Simulation summary

[DFT (r2SCAN)] PtZrSc (P4/nmm): volume = 22 Å³/atom
[DFT (r2SCAN)] Os2ReU2 (Cmcm): density = 19.96 g/cm³, cohesive energy = 7.03 eV/atom, states at Fermi level = 0.65 per eV per atom
[LAK] W3MoSe8 (P-6m2), -3% biaxial strain in the (0001) plane: mean electron mass = 0.42 m_e
[DFT (LDA)] Cu2Ir (I4/mmm) (remark: doubtful: it includes the strain energy of another functional's geometry): energy of formation = 0.2 eV/atom
[DFT (r2SCAN)] Ni4TiTe (F-43m): energy of formation = -0.1 eV/atom
[r2SCAN+U] Mo2NiO6 (Pnnm): net moment = 0.0 μB/atom
[r2SCAN+rVV10] hexagonal Ge2Sb2Te5: density = 6.34 g/cm³, cohesive energy = 3.00 eV/atom; vs experiment: density 6.441 g/cm³ (trigonal, X-ray density)
[optB86b-vdW] Si2O2NF (P21): energy of formation = -2.5 eV/atom
[DFT-PBEsol] Cs2GeF6 (Fm-3m): energy of formation = -2.8 eV/atom
[DFT-PBEsol] FeSi-type AlPt (remark: without LO-TO splitting): top optical phonon = 347 cm-1
[r2SCAN with the coupling to phonons] Th2CH3 (P-3m1): Sommerfeld coefficient γ in r2SCAN = 8.37 mJ/(mol K²)
[DFT-PBEsol] half-Heusler NiScSb, 5 GPa (remark: doubtful: the gap is so narrow that the bands may be inverted): hole mass (harmonic mean over directions) = 0.368 m_e
[DFT (r2SCAN)] Ca2GdTaO6 (P21/c), interstitial O: binding energy of one added O atom = -0.63 eV, volume that one added O atom takes up = 9.1 Å³, change of the cell's net moment with one O atom added = 0.00 μB
[DFT (LDA)] La4AsP3 (Pm-3m): volume = 27 Å³/atom
[DFT (r2SCAN)] FeMn2Ge2 (Pmma): largest atomic moment = 3.56 μB, magnetisation = 1.39 T, size of the spin polarisation at Fermi level = 24 %, lead of parallel spins over the best other order = 24 meV per magnetic atom
[DFT (r2SCAN)] ScVNi6 (P63/mmc): largest atomic moment = 0.41 μB, magnetisation = 0.02 T, size of the spin polarisation at Fermi level = 77 %, lead of parallel spins over the best other order = 5.4 meV per magnetic atom
[DFT (r2SCAN)] Na5PbSb (R3m): net moment = 0.0 μB/atom
[r2SCAN, of the electrons alone, at long wavelengths] MgNaBO3 (C2/c): refractive index = 1.613, birefringence = 0.067
[DFT (r2SCAN)] Lu2Pd2Sn (P4/mbm): calculated band gap = 0.0 eV
[DFT-PBEsol] GaRu2Ti (P4/mmm), same cell size and shape as TiRu2Al: density of states within about 0.2 eV of the Fermi level = 0.601 states/eV per atom, mean Fermi velocity = 3.945 10⁵ m/s, Drude plasma energy (mean over directions) = 4.977 eV, Drude plasma energy (in the basal plane) = 4.410 eV, Drude plasma energy (along c) = 5.952 eV, resistivity times mean free path, ρλ (mean over directions) = 9.997 10⁻¹⁶ Ω m²
[r2SCAN+rVV10] IrNiBa2Br (P-6m2): energy of formation = -0.9 eV/atom
[hybrid DFT (HSE06)] WCu2S4 (P-42m): calculated least direct gap = 2.66 eV
[DFT (r2SCAN)] Cu3Ni (P4/mmm): density of states within about 0.2 eV of the Fermi level = 0.514 states/eV per atom, mean Fermi velocity = 5.443 10⁵ m/s, Drude plasma energy (mean over directions) = 6.575 eV, Drude plasma energy (in the basal plane) = 6.608 eV, Drude plasma energy (along c) = 6.508 eV, resistivity times mean free path, ρλ (mean over directions) = 7.108 10⁻¹⁶ Ω m²
[DFT-PBEsol] Be (P63/mmc): volume = 8 Å³/atom; vs experiment: volume 8.11 Å³/atom (diffraction)
[vdW-DF-cx] CdI2-type CoO2, 2D form, 2-layer stack: cleavage energy = 0.5 J/m2
[PBEsol+DMFT at 600 K with a fixed double counting] Ga3Pd2Fe4Ti3 (P-3m1), double counting: fixed, kelvin: 600: magnetic ions' share of the states at the poorer edge of the gap by DMFT, taken as 0 if there is no gap or a wide band sets it = 0.0 %
[DFT (r2SCAN)] DyS2 (P4/nmm): volume = 20 Å³/atom
[r2SCAN+rVV10] Ca3CrN3 (R-3): density = 3.35 g/cm³, energy above competing phases = 12 meV/atom, cohesive energy = 4.67 eV/atom
[DFT (r2SCAN)] Hf2CsN3 (P-3m1): net moment = 0.0 μB/atom
[r2SCAN+rVV10] Y3CaRb3Se7 (R3m): calculated band gap = 1.4 eV
[LAK] Al2PSb (P-4m2) (remark: doubtful): mean electron mass = 0.27 m_e
[DFT (r2SCAN)] Ir3ScB2 (P6/mmm): density = 13.85 g/cm³, energy above competing phases = 58 meV/atom, cohesive energy = 6.98 eV/atom, states at Fermi level = 0.15 per eV per atom